First-principles data

When CdZn3Se4 (Pmm2) (+3.6% biaxial strain in the (100) plane) is calculated with PBE+D3, the reciprocal of the direction-averaged inverse hole effective mass is 0.165 m₀. We ran r²SCAN on SrAgSb (P-6m2, hexagonal) and found that its V/N is 29.3 Å³ per atom. In experiments on SrAgSb (P63/mmc), the volume is 27.93 Å³/atom (diffraction).